- monoclinic double perovskite MnNiLu2O6: r2SCAN+U max. atomic moment 2.70 Bohr magnetons, Js 0.55 T, magnetic energy difference ΔE = E_other − EFM (lowest-energy other order) 9 meV per magnetic atom [lab value: saturation moment per atom 0.52 μB (2.5 K, magnetometry)]
- YPd2Ge2 (I4/mmm), +0.5% uniaxial strain along [100]: PBEsol atomic volume 17.8 Å3/atom
- Cu2AuGeTe4 (I-42m): r2SCAN+rVV10 stiffness matrix element C11 77.0 GPa, stiffness matrix element C12 55.0 GPa, stiffness matrix element C13 53.3 GPa, stiffness matrix element C33 76.6 GPa, stiffness matrix element C44 25.5 GPa, stiffness matrix element C66 28.3 GPa
- Ga4TeSeS2 (R3m): rVV10 lowest optical phonon frequency at Γ (imaginary shown as negative) 18.91 cm-1
- ZnNiCa (Imma): r²SCAN calcium electric field gradient (Vzz) -0.43 ×10²¹ V/m², electric field gradient asymmetry η at the calcium nucleus 0.17, size of the Ca NMR quadrupolar coupling CQ 0.428 MHz, highest zero-field quadrupole resonance frequency of the Ca nuclei 0.092 MHz, nickel electric field gradient (Vzz) 2.82 ×10²¹ V/m², electric field gradient asymmetry η at the nickel nucleus 0.76
- IrGe2 (Pnnm): r²SCAN wavelength of the dip in R(λ) 650 nm, dip reflectance 39 %
- TiHf18Be18Te18 (Pmm2): r2SCAN+rVV10 max. atomic moment 1.36 Bohr magnetons, Js 0.00 T, magnitude of the spin polarization at the Fermi level 0.00 %, magnetic energy difference ΔE = E_other − EFM (lowest-energy other order) -17 meV per magnetic atom
- Ag2GeS3 (Cc): r²SCAN electronic dielectric constant 7.41, ionic dielectric constant 3.17, refractive index 2.72, optical anisotropy Δn 0.140, normal-incidence reflectivity from ε∞ 0.214, high-frequency polarizability α∞ 21.7 Å³ per formula unit
- CdZn7Se8 (F-43m), Zn migration by the interstitial mechanism, charge: 2, path: the easiest: HSE06 on a learned potential's paths Em 0.75 eV
- Fm-3m Al(111) on Fm-3m CdF2(111): r2SCAN+rVV10 shortest interatomic distance across the interface 1.75 Å, interface dipole potential -0.277 eV
- CdHg3S4 (I-42m), In_{Cd}, in the growth limit that most favours this defect: r2SCAN+rVV10 with HSE06 band edges (remark: Its formation energy is below zero at every Fermi level, so either the crystal takes up this defect in bulk, or a competing phase that would limit it isn't listed) midgap formation energy -0.55 eV
- Sc8Ge3SeS4 (R-3m): r²SCAN formation energy -1.66 eV/atom
- Zn2RuLa (C2/c): r²SCAN average Bader volume per La atom 22.4 Å³, average Bader volume per Ru atom 21.2 Å³, average Bader volume per Zn atom 17.4 Å³
- Pt6Fe5Ta (Cmmm): r²SCAN NN Fe–Fe separation 2.64 Å, minimum Fe–Pt interatomic distance 2.68 Å, minimum Ta–Pt interatomic distance 2.71 Å
- Sc4Ca (I4/mmm): r²SCAN number of electrons in occupied 3d states per Sc atom 1.9, centre of gravity of the occupied Sc 3d states with respect to the Fermi energy -0.87 eV
- AlLaSrS4 (P21/m), n-type conduction: HSE06+SOC Seebeck coefficient S at T = 300 K and doping concentration 1e+18 cm⁻³ -420 μV K⁻¹, Seebeck coefficient S at T = 300 K and doping concentration 1e+19 cm⁻³ -228 μV K⁻¹, Seebeck coefficient S at T = 300 K and doping concentration 1e+20 cm⁻³ -84 μV K⁻¹
- YLaSb (I4/mmm): r2SCAN+rVV10 total ms (with SOC) 0.39 μB per formula unit
- CaRuO3 (P6322): r²SCAN calcium electric field gradient (Vzz) -0.02 ×10²¹ V/m², ruthenium electric field gradient (Vzz) 2.92 ×10²¹ V/m², electric field gradient asymmetry η at the ruthenium nucleus 0.08, size of the Ru NMR quadrupolar coupling CQ 32.5 MHz, highest zero-field quadrupole resonance frequency of the Ru nuclei 9.72 MHz, oxygen electric field gradient (Vzz) -6.02 ×10²¹ V/m²
- Bi14O24S (Cm): r2SCAN shifted to the HSE06 gap n (λ = 589 nm, E nearly ⊥ ab) 2.31, refractive index for 589 nm light polarised at an angle of 3° to the a-axis 2.31, RI at 589 nm (along b) 2.33
- Zr2ON2 (P1): HSE06 calculated lowest direct bandgap 2.87 eV, calculated fundamental gap including spin–orbit effects 2.80 eV
- T-yttrium orthotantalate (I41/a), Vac_{O}: r2SCAN with HSE06 band edges (remark: further charges may be stable) zero-phonon transition energy for hole capture by the q = +1 defect 3.45 eV, reorganisation energy λ for hole capture by a centre of charge +1 1.39 eV, average phonon energy for hole capture in charge state +1 43 meV, lower-bound Huang-Rhys factor for capture of a hole by the defect with charge +1 32.2, classical energy barrier for hole capture by multiphonon emission at charge +1 0.77 eV, PL band maximum ħω_max for radiative capture of a VBM hole in charge state +1 2.07 eV
- NaKS (Pnma), Mn_{Na}: r2SCAN with HSE06 band edges (remark: further charges may be stable) unpaired-spin count for q = +1 5, unpaired-spin count for q = 0 4
- BiZnSr2Sb (Cmc21): r2SCAN+rVV10 and r2SCAN (remark: signs depend on the cell's orientation) piezoelectric strain tensor component d15 -2.5 pC/N, piezoelectric strain tensor component d24 -13.3 pC/N, piezoelectric strain tensor component d31 -11.5 pC/N, piezoelectric strain tensor component d32 -27.0 pC/N, piezoelectric strain tensor component d33 58.2 pC/N
- W3N (P6322): PET-OMat-S (machine-learned potential) lowest optical phonon frequency at Γ (imaginary shown as negative) 105.0 cm-1
- Zn3Ag2La (P6/mmm): r²SCAN B0 85 GPa
- Al2PSb (P3m1), -3% uniaxial strain along [11-20]: TM atomic volume 23.9 Å3/atom
- rock salt-type ZrN (110)–Ba (110) interface: r2SCAN+rVV10 work of interfacial separation per unit area 2.01 J/m², work of adhesion (capped at twice the metal surface energy) 0.80 J/m², contact angle 0 degrees, interfacial distance 2.34 Å
- AgBSe2 (I-42d), H_{i}: HSE06 transition level (-/+) above Ev 0.77 eV, transition level (-/+) below Ec 1.85 eV
- PdSbO4 (I41md): r²SCAN N_4d(EF) of Pd in states/(eV·Pd atom) 0.31, N_5s(EF) of Sb in states/(eV·Sb atom) 0.003, N_5p(EF) of Sb in states/(eV·Sb atom) 0.012, N_2p(EF) of O in states/(eV·O atom) 0.079
- CoFeP (Pnma): r2SCAN+SOC net spin magnetization 0.77 T
- HgS2O6F2 (P-3): r2SCAN+rVV10 shifted to the HSE06 gap real part of the refractive index at 589 nm with the electric field perpendicular to c 1.64, index of refraction along c at a wavelength of 589 nm 1.57
- full-Heusler GaCo2Zr, under biaxial strain of +2% in the (001) plane, other dimensions fixed: PBEsol+DMFT max. long-lived d moment (PM state) 0.434 Bohr magnetons, largest instantaneous d-shell magnetic moment 1.460 Bohr magnetons, QP mass enhancement 1.854